Calculated properties

Ni7Mo (space group No. 187)
functional: PET-OMat-S (machine-learned potential)
formation enthalpy: -0.01 eV/atom

SrBaFr2F6 (space group No. 225)
functional: TPSS
remark: doubtful: it includes the strain energy of another functional's geometry
formation enthalpy: -3.35 eV/atom

ordered Ta0.8Nb0.2W (space group No. 123)
functional: r²SCAN
formation enthalpy: -0.09 eV/atom

L12 Ir3Nb
functional: r2SCAN+SOC
remark: doubtful: it includes the strain energy of another functional's geometry
formation enthalpy: -0.66 eV/atom

La2AgC3O9F (space group No. 187)
functional: r2SCAN+D3(BJ)
formation enthalpy: -2.36 eV/atom

In2Cu2Zn2TiZr (space group No. 115)
functional: r²SCAN
formation enthalpy: -0.12 eV/atom

C13H16N2O3Pd (space group No. 2)
functional: r2SCAN+rVV10
formation enthalpy: -0.23 eV/atom

Ag2CdGeSTe3 (space group Ama2)
functional: GGA-PBEsol
formation enthalpy: -0.14 eV/atom

Tl3Tb2HoS6 (space group C2/m)
functional: r2SCAN+rVV10
formation enthalpy: -1.74 eV/atom

barite-type plumbous sulfate
functional: PET-OMat (a learned potential that was trained on PBE), at its own relaxed structure and not DFT's
formation enthalpy: -1.45 eV/atom
experiment: formation enthalpy -920 kJ/mol (orthorhombic)

trititanium aluminide (space group No. 194)
functional: r2SCAN-L
formation enthalpy: -0.30 eV/atom
experiment: formation enthalpy -96 kJ/mol, or -0.25 eV/atom

ZnIn2SnP4 (space group I-42m)
functional: r2SCANh
formation enthalpy: -0.34 eV/atom

Y2Au3Si (space group Pmm2)
functional: GGA-PBEsol
formation enthalpy: -0.85 eV/atom

SnWTi2 (space group No. 63)
functional: MACE-MPA-0 (machine-learned potential)
formation enthalpy: -0.22 eV/atom

Ba5Sn2P6 (space group Pbam)
functional: r2SCAN+rVV10
formation enthalpy: -1.05 eV/atom

Bi2Cu2PuO4S2 (space group I4/mmm)
functional: r²SCAN
formation enthalpy: -1.52 eV/atom

CdCuAgGeSe4 (space group No. 82)
functional: r2SCAN+rVV10
formation enthalpy: -0.37 eV/atom

Au6LaCa2 (space group No. 191)
functional: r²SCAN
formation enthalpy: -0.79 eV/atom

PdCo2 (space group No. 164)
functional: MACE-MPA-0 (machine-learned potential)
formation enthalpy: 0.08 eV/atom

AlCu2Ag (space group No. 6)
functional: r²SCAN
formation enthalpy: -0.01 eV/atom

Al2Pt5Sc (space group No. 139)
functional: r²SCAN
formation enthalpy: -1.14 eV/atom

Al3CoPt2 (space group No. 123)
functional: DFT-LDA
remark: doubtful: it includes the strain energy of another functional's geometry
formation enthalpy: -0.83 eV/atom

Co4Ir2V3Ta (space group No. 65)
functional: GGA-PBEsol
formation enthalpy: -0.31 eV/atom

wurtzite indium monoantimonide
functional: PET-MAD-S 1.6 (machine-learned potential)
formation enthalpy: -0.23 eV/atom
experiment: InSb (F-43m): formation enthalpy -7.44 kcal/mol, or -0.161 eV/atom (298 K)